Computed values

Task: estimate the r2SCAN+U result for Fe17O24 [#6].
Answer: V/N 11.0 Å^3/atom

Q: What does r2SCAN+U give for GdCrO3 [Pnma]?
A: The averaged Gd self-IFC is 214 N/m, the averaged Cr self-IFC is 369 N/m and the averaged O self-IFC is 201 N/m.

Q: What does DFT-r2SCAN give for MoFeAs [Pnma]?
A: The unscreened plasma frequency is 1.55 eV, the √⟨v_F²⟩ is 1.54 ×10⁵ m/s, the product of electrical resistivity ρ and carrier mean free path λ is 35.7 ×10⁻¹⁶ Ω m², the plasma frequency along the direction where it is lowest is 1.40 eV, the largest intraband plasma frequency is 1.68 eV and the ρλ product along the best axis is 30.9 ×10⁻¹⁶ Ω m².

Task: estimate the r2SCAN+rVV10 result for SrSn3Te4 [#123].
Answer: energy above the ground-state hull 28 meV atom⁻¹, atomization energy per atom 3.49 eV/atom, density ρ 5.96 g/cc and formation energy with SOC -0.682 eV/atom

Q: What does DFT-r2SCAN give for Lu2Co3Ga9 [Cmcm]?
A: The resistivity–mean free path product along the worst axis is 39.1 ×10⁻¹⁶ Ω m².

Q: What does DFT-HSE06 give for PbAsO2F [#63]?
A: The theoretical VBM–CBM gap is 3.23 eV.

Q: What does DFT-r2SCAN give for Ti5SbP2 [#140]?
A: The imaginary part of the dielectric constant due to interband transitions at 3 eV is 11 and the imaginary part of the dielectric constant due to interband transitions at 5 eV is 11.

Q: What does r2SCAN shifted to the HSE06 gap give for Sr2PtAmO6 [#14]?
A: The theoretical blueshift of the absorption onset from the bandgap is 0.03 eV, the direct absorption edge (α = 10 μm⁻¹) is 2.13 eV, the α_direct at λ = 589 nm is 8.5 per μm and the ideal PCE at 0.5 μm absorber thickness (direct transitions only) is 21.5 %.

Q: What does DFT-r2SCAN give for Ti2Co3 [I4/mmm]?
A: The d(log moment)/d(log volume) is 1.47 and the hydrostatic bulk modulus is 160 GPa.

Q: What does DFT-r2SCAN give for Au8Sn2Ge [#12]?
A: The real part ε1 of the complex permittivity for 633 nm light is -19 and the imaginary part of the relative permittivity at 633 nm is 17.

Task: estimate the DFT-r2SCAN result for AlB2-type HfB2 [P6/mmm].
Answer: incompressibility 257 GPa
When it is measured, the bulk modulus is 282 GPa (powder, radial X-ray diffraction under pressure).

Q: What does DFT-r2SCAN give for BaCo6Ga12 [#166]?
A: The number of electrons in occupied 5p states per Ba atom is 5.9, the EF-referenced center of mass of the occupied Ba 5p partial DOS is -13.63 eV, the number of electrons in occupied 3d states per Co atom is 8.0, the EF-referenced center of mass of the occupied Co 3d partial DOS is -1.62 eV, the number of electrons in occupied 4s states per Ga atom is 1.1 and the EF-referenced center of mass of the occupied Ga 4s partial DOS is -6.38 eV.

Q: What does r2SCAN+U give for MnHfO4 [#13]?
A: The number of electrons in occupied 3d states per Mn atom is 4.8, the band center ε_3d − E_VBM of occupied Mn states is -3.91 eV, the number of electrons in occupied 5d states per Hf atom is 1.6, the band center ε_5d − E_VBM of occupied Hf states is -3.61 eV, the number of electrons in occupied 2p states per O atom is 4.9 and the band center ε_2p − E_VBM of occupied O states is -2.82 eV.

Q: What does DFT-r2SCAN give for SrPt2Al [#166]?
A: The V/N is 19.1 Å^3/atom.

Task: estimate the DFT-r2SCAN result for Ti2Se3 [#11].
Answer: ⟨q_Bader⟩(Ti) 1.57 e and ⟨q_Bader⟩(Se) -1.05 e

Task: estimate the MN12-SX result for Mg2CdZnTe4 [#6].
Answer: theoretical VBM–CBM gap 2.12 eV

Q: What does r2SCAN+rVV10 give for C12H36Cl2MoP4 [I-42m]?
A: The net magnetic moment μ is 0.04 μB/atom.

Q: What does WC give for Ti6Cd2Cu [#69]?
A: The N(E) within ~0.4 eV of EF is 0.868 states/eV per atom.

Task: estimate the r2SCAN+rVV10 result for Ba3Al2As4 [#15].
Answer: elastic stiffness C11 79.3 GPa, elastic stiffness C12 21.8 GPa, elastic stiffness C13 33.6 GPa, elastic stiffness C22 102 GPa, elastic stiffness C23 25.1 GPa and elastic stiffness C33 63.8 GPa

Q: What does r2SCAN and r2SCAN+rVV10 give for B2S2O9 [#5]?
A: The high-frequency relative permittivity is 2.59, the ionic dielectric constant ε_ion is 2.43, the refractive index is 1.61, the optical birefringence is 0.037, the optical reflectivity at photon energies below Eg is 0.055 and the electronic polarizability is 11.2 Å³ per formula unit.

Q: What does DFT-r2SCAN give for the (001) surface of InPS4 [I-4] (ending in half a plane of In over 2 S)?
A: The occupied surface-state energy referenced to the valence band top is 0.34 eV, the E_CBM − ESS (lowest unoccupied surface state) is 0.70 eV and the scalar surface stress ½ Tr f (positive if tensile) is -0.4 N/m.

Q: What does MS0 give for RuPdO4 [#65]?
A: The theoretical VBM–CBM gap is 0.00 eV.

Q: What does DFT-r2SCAN give for polar Dion–Jacobson phase CsNdNb2O7?
A: The c-axis hole effective mass is 5.4 m_0, the hole eff. mass (a direction) is 6.9 m_0 and the hole effective mass along [010] is 14 m_0.

Q: What does DFT-r2SCAN give for PBr5 [#216]?
A: The incompressibility is 7 GPa.

Q: What does DFT-r2SCAN give for LiAc2BiO6 [#14]?
A: The magnitude of CQ(Bi) is 36.9 MHz, the highest Bi NQR frequency is 5.69 MHz, the EFG tensor eigenvalue Vzz for Ac is -25.0 ×10²¹ V/m² and the EFG asymmetry parameter η at the Ac site is 0.40.

Q: What does DFT-HSE06 give for chalcopyrite CuInSe2 [I-42d] (+1.6% biaxial strain in the (110) plane)?
A: The V/N is 25.3 Å^3/atom.
Experimentally, unstrained CuInSe2 (I-42d) has a volume of 24.30 Å³/atom (293 K, diffraction).

Task: estimate the DFT-r2SCAN result for orthorhombic-I HfO2.
Answer: square root of the a-axis mean-square displacement of Hf at 298 K 0.051 Å, RMS atomic displacement (Hf, b axis, 298 K) 0.052 Å, 298 K rms displacement ⟨u_c²⟩^(1/2) of hafnium atoms 0.050 Å, square root of the a-axis mean-square displacement of O at 298 K 0.068 Å, RMS atomic displacement (O, b axis, 298 K) 0.066 Å and 298 K rms displacement ⟨u_c²⟩^(1/2) of oxygen atoms 0.065 Å

Q: What does DFT-r2SCAN give for the BaCu8P4 (001) surface [#87] (BaCu8P4-terminated, with BaCu8P4 beneath)?
A: The outward displacement of the outermost P atoms relative to the slab centre is 0.12 Å and the outward displacement of the outermost Ba atoms relative to the slab centre is -0.02 Å.

Q: What does r2SCAN+rVV10 give for Sr2MgP2 [#36]?
A: The square root of the a-axis mean-square displacement of Sr at 298 K is 0.095 Å, the RMS atomic displacement (Sr, b axis, 298 K) is 0.103 Å, the 298 K rms displacement ⟨u_c²⟩^(1/2) of strontium atoms is 0.102 Å, the square root of the a-axis mean-square displacement of Mg at 298 K is 0.088 Å, the RMS atomic displacement (Mg, b axis, 298 K) is 0.099 Å and the 298 K rms displacement ⟨u_c²⟩^(1/2) of magnesium atoms is 0.107 Å.

Q: What does DFT-r2SCAN give for SrRhPb [#12]?
A: The imaginary part of the dielectric constant due to interband transitions at 0.5 eV is 26, the imaginary part of the dielectric constant due to interband transitions at 0.75 eV is 27, the imaginary part of the dielectric constant due to interband transitions at 1 eV is 26, the imaginary part of the dielectric constant due to interband transitions at 1.25 eV is 22, the imaginary part of the dielectric constant due to interband transitions at 1.5 eV is 22 and the imaginary part of the dielectric constant due to interband transitions at 2 eV is 15.

Task: estimate the DFT-r2SCAN result for Li3Pd4Be16Al [P-43m] (spin-orbit: if heavy).
Answer: electrical resistivity of a square nanowire 8 nm wide at room temperature (r2SCAN, with any SOC correction) 38.0 μΩ-cm

Q: What does DFT-r2SCAN give for SrMgGa [#12]?
A: The EFG tensor eigenvalue Vzz for Sr is 3.89 ×10²¹ V/m², the EFG asymmetry parameter η at the Sr site is 0.37, the magnitude of CQ(Sr) is 28.7 MHz, the highest Sr NQR frequency is 4.72 MHz, the EFG tensor eigenvalue Vzz for Mg is 0.81 ×10²¹ V/m² and the EFG asymmetry parameter η at the Mg site is 0.90.